crystal	symmetry	system	theory	result	expt.
Ge5SiN8	Pm	+2% [001] uniaxial strain	PBE	lattice constant a 8.020 Å; lattice constant b 3.072 Å; lattice constant c 8.211 Å; density 4.802 g/cm³; mean distance to the nearest neighbour 1.824 Å; shortest distance from Ge to its first shell of neighbours 1.835 Å	-
wurtzite SiGe	P6_3mc	+1.2% equibiaxial strain in (0001)	r2SCAN	lattice constant a 3.950 Å; lattice constant c 6.433 Å; density 3.848 g/cm³; mean distance to the nearest neighbour 2.416 Å; shortest distance from Ge to its first shell of neighbours 2.416 Å; longest distance from Ge to its first shell of neighbours 2.417 Å	-
rocksalt burnt lime	-	under an applied pressure of 16 GPa	PBEsol	lattice constant a 4.598 Å; density 3.831 g/cm³; mean distance to the nearest neighbour 2.299 Å; shortest distance from O to its first shell of neighbours 2.299 Å; longest distance from O to its first shell of neighbours 2.299 Å; change in volume -10.31 %	CaO (cubic, Fm-3m) at ambient pressure: density = 3.34 g/cm³ (298 K); CaO (lime, cubic, Fm-3m) at ambient pressure: a = 4.799 Å
AlScN2	R3m	+0.8% [1-100] uniaxial strain	PBEsol	lattice constant a 3.266 Å; lattice constant c 16.16 Å; density 3.355 g/cm³; mean distance to the nearest neighbour 1.948 Å; shortest distance from Al to its first shell of neighbours 1.896 Å; longest distance from Al to its first shell of neighbours 1.977 Å	-
GaIn2N3	P-3m1	+2% equibiaxial strain in (0001)	PBEsol	lattice constant a 3.248 Å; lattice constant c 7.752 Å; density 8.004 g/cm³; mean distance to the nearest neighbour 2.256 Å; shortest distance from Ga to its first shell of neighbours 2.202 Å; longest distance from Ga to its first shell of neighbours 2.202 Å	-
Al2ScN3	P3m1	+3% [0001] uniaxial strain	PBEsol	lattice constant a 3.174 Å; lattice constant c 8.185 Å; density 3.277 g/cm³; mean distance to the nearest neighbour 1.951 Å; shortest distance from N to its first shell of neighbours 1.928 Å; longest distance from N to its first shell of neighbours 2.174 Å	-
AlGaN2	P4/mmm	-1.2% equibiaxial strain in (001)	PBEsol	lattice constant a 2.891 Å; lattice constant c 4.186 Å; density 5.920 g/cm³; mean distance to the nearest neighbour 2.044 Å; shortest distance from Ga to its first shell of neighbours 2.044 Å; longest distance from Ga to its first shell of neighbours 2.093 Å	-
AlInPSb	P3m1	-	PBE	lattice constant a 4.253 Å; lattice constant c 7.135 Å	-
GaIn3PSb3	Pmm2	+0.75% equibiaxial strain in (001)	PBEsol	lattice constant a 4.455 Å; lattice constant b 4.461 Å; lattice constant c 12.42 Å; density 5.452 g/cm³; mean distance to the nearest neighbour 2.679 Å; shortest distance from P to its first shell of neighbours 2.613 Å	-
CsK2Sb	Fm-3m	at 1.5 GPa	PBEsol	lattice constant a 8.308 Å; density 3.855 g/cm³; mean distance to the nearest neighbour 3.598 Å; shortest distance from K to its first shell of neighbours 3.598 Å; longest distance from K to its first shell of neighbours 3.598 Å; change in volume -8.367 %	CsK2Sb (DO3 type, cubic, Fm-3m) at ambient pressure: a = 8.61 Å
defect chalcopyrite CdAl2Se4	I-4	-	PBEsol	lattice constant a 5.743 Å; lattice constant c 10.74 Å; density 4.522 g/cm³; mean distance to the nearest neighbour 2.440 Å	a = 5.747, c = 10.68 Å (defect chalcopyrite, 298 K), density = 4.54 g/cm³ (defect chalcopyrite)
lithium iron(III) diphosphate	P2_1	+3% equibiaxial strain in (001)	PBEsol	lattice constant a 5.006 Å; lattice constant b 8.356 Å; lattice constant c 6.847 Å; density 2.897 g/cm³; mean distance to the nearest neighbour 1.611 Å; shortest distance from O to its first shell of neighbours 1.518 Å	LiFeP2O7 (P21): a = 4.823, b = 8.081, c = 6.942 Å (powder, diffraction, on the paper's own axes)
brucite MgH2O2	-	-	r2SCAN+D3(BJ)	lattice constant a 3.118 Å; lattice constant c 4.575 Å; density 2.515 g/cm³; mean distance to the nearest neighbour 1.186 Å; shortest distance from Mg to its first shell of neighbours 2.077 Å; longest distance from Mg to its first shell of neighbours 2.077 Å	a = 3.142 Å (brucite type), density = 2.39 g/cm³ (brucite)
TiP-type zirconium monoarsenide	-	-	PBEsol	lattice constant a 3.781 Å; lattice constant c 12.83 Å; density 6.947 g/cm³; mean distance to the nearest neighbour 2.678 Å; shortest distance from Zr to its first shell of neighbours 2.645 Å; longest distance from Zr to its first shell of neighbours 2.776 Å	a = 3.8, c = 12.87 Å (hexagonal)
antiperovskite Sc3AlC	Pm-3m	-	PBEsol	lattice constant a 4.471 Å; density 3.230 g/cm³; mean distance to the nearest neighbour 2.421 Å	a = 4.48 Å (powder)
cubic boron monoarsenide	-	under an applied pressure of 5 GPa	PBEsol	lattice constant a 4.716 Å; density 5.429 g/cm³; mean distance to the nearest neighbour 2.042 Å; shortest distance from As to its first shell of neighbours 2.042 Å; longest distance from As to its first shell of neighbours 2.042 Å; change in volume -3.270 %	BAs (F-43m) at ambient pressure: a = 4.777 Å; BAs (zincblende, F-43m) at ambient pressure: density = 5.22 g/cm³ (300 K)
Ba2Mn3Pd7O14	C2/m	-	PBE+U	lattice constant a 10.61 Å; lattice constant b 6.306 Å; lattice constant c 10.87 Å; β of the conventional cell 91.10 °	-
zincblende boron monophosphide	-	-	PBEsol	lattice constant a 4.518 Å; density 3.010 g/cm³; mean distance to the nearest neighbour 1.956 Å; shortest distance from P to its first shell of neighbours 1.956 Å; longest distance from P to its first shell of neighbours 1.956 Å	a = 4.54 Å (300 K), density = 2.97 g/cm³ (sphalerite, theoretical (X-ray) density)
AlBP2	P3m1	+1.5% [1-100] uniaxial strain	PBEsol	lattice constant a 3.523 Å; lattice constant c 5.977 Å; density 2.602 g/cm³; mean distance to the nearest neighbour 2.082 Å; shortest distance from B to its first shell of neighbours 1.978 Å; longest distance from B to its first shell of neighbours 2.133 Å	-
cubic HgCsCl3	-	-	PBEsol	lattice constant a 5.278 Å	a = 5.44 Å (perovskite)
tetragonal strontium titanium trioxide	I4/mcm	vanadium-for-Ti substitution, substituted fraction x = 1/8	PBEsol	lattice constant a 5.485 Å; lattice constant c 7.795 Å; mean distance from the doped site to its 6 nearest neighbours 1.908 Å; change in volume per atom -0.658 %	-
hcp elemental cadmium	P6_3/mmc	-	PBEsol	lattice constant a 2.941 Å; lattice constant c 5.638 Å; density 8.842 g/cm³; mean distance to the nearest neighbour 2.941 Å	a = 2.979, c = 5.618 Å, density = 8.648 g/cm³ (293 K)
cadmoselite (cadmium(II) selenide)	-	-	PBEsol	lattice constant a 4.311 Å; lattice constant c 7.036 Å; density 5.612 g/cm³; mean distance to the nearest neighbour 2.638 Å	a = 6.05 Å, density = 5.68 g/cm³ (hexagonal, single crystal, 293 K)
4H-ZnS	P63mc	-	PBEsol	lattice constant a 3.787 Å; lattice constant c 12.40 Å; density 4.204 g/cm³; mean distance to the nearest neighbour 2.320 Å	a = 3.82, c = 12.48 Å (4H); ZnS (phase not stated): density = 4.087 g/cm³ (298 K)